Calculated properties

At the PBEsol level, TaTiWMo (F-43m) shows a min. optical phonon freq. at Γ (imag. as negative) of 161.7 1/cm, an average linear CTE at 300 K of 6.534 ×10⁻⁶ K⁻¹, a Grüneisen parameter at 300 K of 1.737, a constant-pressure heat capacity at 300 K of 98.28 J/(mol K) and a S(298.15 K) of 134.12 J/(mol K). According to r2SCAN, SrAgAs (P63/mmc) has a min. optical phonon freq. at Γ (imag. as negative) of 61.02 1/cm, an average linear CTE at 300 K of 15.33 ×10⁻⁶ K⁻¹, a CTE perpendicular to c at 300 K of 14.04 ×10⁻⁶ K⁻¹, a linear thermal expansion coefficient parallel to the c axis at 300 K of 17.92 ×10⁻⁶ K⁻¹, a Grüneisen parameter at 300 K of 1.487 and a constant-pressure heat capacity at 300 K of 74.25 J/(mol K). At the PET-OMAD-S (machine-learned potential) level, Al₂Ru (#139) shows a min. optical phonon freq. at Γ (imag. as negative) of 235.4 1/cm, an average linear CTE at 300 K of 8.955 ×10⁻⁶ K⁻¹, a CTE perpendicular to c at 300 K of 6.364 ×10⁻⁶ K⁻¹, a linear thermal expansion coefficient parallel to the c axis at 300 K of 14.14 ×10⁻⁶ K⁻¹, a Grüneisen parameter at 300 K of 1.690 and a constant-pressure heat capacity at 300 K of 65.94 J/(mol K). In the lab, Al2Ru (orthorhombic TiSi2 type, Fddd) shows a heat capacity of 62.01 J/(mol K) (ceramic, 300 K, laser flash). At the PBEsol level, Zr₂CuSb₃ (#115) shows a min. optical phonon freq. at Γ (imag. as negative) of 69.17 1/cm, an average linear CTE at 300 K of 10.90 ×10⁻⁶ K⁻¹, a Grüneisen parameter at 300 K of 1.790, a constant-pressure heat capacity at 300 K of 148.98 J/(mol K) and a S(298.15 K) of 229.26 J/(mol K). According to PET-OMAD-S (machine-learned potential), ZrTaNb2 (Fm-3m) has a min. optical phonon freq. at Γ (imag. as negative) of 108.8 1/cm, an average linear CTE at 300 K of 10.83 ×10⁻⁶ K⁻¹, a Grüneisen parameter at 300 K of 1.972, a constant-pressure heat capacity at 300 K of 98.88 J/(mol K) and a S(298.15 K) of 168.00 J/(mol K). At the PBEsol level, magnesium sulphate (MgSO4) (#63) (at 7.5 GPa) shows a min. optical phonon freq. at Γ (imag. as negative) of 150.5 1/cm, an average linear CTE at 300 K of 8.452 ×10⁻⁶ K⁻¹, a Grüneisen parameter at 300 K of 1.005, a constant-pressure heat capacity at 300 K of 93.90 J/(mol K) and a S(298.15 K) of 82.20 J/(mol K). Experiment gives MgSO4 (Cmcm) at ambient pressure a linear thermal expansion coefficient of 12.5 10⁻⁶/K (300 K, neutron powder diffraction). Experiment gives MgSO4 (orthorhombic) at ambient pressure a standard entropy of 91.6 J/(mol K) (298 K). Experiment gives MgSO4 (phase not stated) at ambient pressure a heat capacity of 23.06 cal/(mol K) (298 K). According to r2SCAN, AlLa₂Mg (#225) has a min. optical phonon freq. at Γ (imag. as negative) of 121.0 1/cm, an average linear CTE at 300 K of 9.858 ×10⁻⁶ K⁻¹, a Grüneisen parameter at 300 K of 0.889, a constant-pressure heat capacity at 300 K of 98.56 J/(mol K) and a S(298.15 K) of 163.12 J/(mol K). At the r2SCAN level, elpasolite Cs2KAlF6 (Fm-3m) shows a min. optical phonon freq. at Γ (imag. as negative) of 73.40 1/cm, an average linear CTE at 300 K of 25.15 ×10⁻⁶ K⁻¹, a Grüneisen parameter at 300 K of 1.588, a constant-pressure heat capacity at 300 K of 223.6 J/(mol K) and a S(298.15 K) of 296.4 J/(mol K).